First-principles data

Formula & Symmetry & System & Method & Remark & Result & observed \\
\hline
Ba$_{6}$Lu$_{2}$W$_{3}$O$_{18}$ & R$\bar{3}$m & - & r²SCAN & - & volume per atom 15 A^3/atom & volume 14.50 Å³/atom (diffraction) \\
Cr$_{3}$Nb$_{5}$Se$_{20}$ & Pm & - & r2SCAN+rVV10 & - & exfoliation energy per unit area 25.65 meV/Å² & - \\
SnB$_{2}$O$_{3}$F$_{2}$(10$\bar{1}$0) slab & P31m & - & r2SCAN+rVV10 & - & valence band maximum below the vacuum level 6.6 eV & - \\
Ag$_{2}$SiP$_{2}$ & I$\bar{4}$2d & - & r²SCAN & - & conduction-band effective mass 0.21 m_0 & - \\
Al$_{2}$MoO$_{4}$(TeO$_{3}$)$_{2}$ & Pnma & - & r²SCAN & - & volume per atom 13 A^3/atom & - \\
YCu$_{2}$GaGe & P4/nmm & - & r²SCAN & - & volume per atom 17 A^3/atom & - \\
CsVI$_{6}$ & C2/m & - & r²SCAN & doubtful: it relaxed to a cell whose proportions differ from the given one's by over 8% & formation energy from the elements -0.9 eV atom⁻¹ & - \\
α-ZrNI & Pmmn & - & r2SCAN+rVV10 & - & 4d orbital population per Zr atom (occupied states) 2.1; centroid of the occupied Zr 4d PDOS (E$_{VBM}$ = 0) -3.24 eV; 2p orbital population per N atom (occupied states) 4.1; centroid of the occupied N 2p PDOS (E$_{VBM}$ = 0) -2.90 eV; 5p orbital population per I atom (occupied states) 5.3; centroid of the occupied I 5p PDOS (E$_{VBM}$ = 0) -1.88 eV & - \\
MnCu$_{7}$ & Fm$\bar{3}$m & - & r²SCAN & - & imaginary part of the dielectric constant due to interband transitions at 0.5 eV 147; imaginary part of the dielectric constant due to interband transitions at 0.75 eV 70; imaginary part of the dielectric constant due to interband transitions at 1 eV 41; imaginary part of the dielectric constant due to interband transitions at 1.25 eV 24; imaginary part of the dielectric constant due to interband transitions at 1.5 eV 16; imaginary part of the dielectric constant due to interband transitions at 2 eV 15 & - \\
Hg$_{3}$SeS$_{2}$ & Cmc2$_{1}$ & - & r2SCAN+rVV10 & - & 5d orbital population per Hg atom (occupied states) 10; occupied Hg 5d band center relative to the Fermi level -6.60 eV; 4p orbital population per Se atom (occupied states) 5.0; occupied Se 4p band center relative to the Fermi level -2.47 eV; 3p orbital population per S atom (occupied states) 5.0; occupied S 3p band center relative to the Fermi level -2.92 eV & - \\
LaBi3Ti3O12 & Pc & - & r²SCAN & - & maximum thickness-shear electromechanical coupling coefficient k² 27.0 %; largest thin-film piezoelectric coefficient e$_{31}$,f 3.42 C m⁻²; maximum energy harvesting figure of merit 17.4 GPa & - \\
Ag2CdSnSe4 & I-4 & temperature: 300 & Boltzmann equation in PET-MAD, on a structure that the potential relaxed and DFT didn't & - & mean LTC at 300 K (phonon Boltzmann equation, machine-learned force field) 0.42 W/(m K); highest principal lattice thermal conductivity at 300 K from the Peierls–Boltzmann equation with a machine-learned force field 0.43 W/(m K); smallest eigenvalue of κ$_{lat}$ (ML potential, phonon BTE, T = 300 K) 0.40 W/(m K); max-to-min anisotropy ratio of the phonon thermal conductivity at 300 K from BTE calculations with a machine-learned force field 1.08; isotropic average of κ$_{l}$ at 300 K in the absence of isotopic disorder (MLFF-based Boltzmann transport calculation) 0.42 W/(m K); average phonon broadening relative to mode frequency at 300 K from the BTE with a machine-learning force field 7.95 % & - \\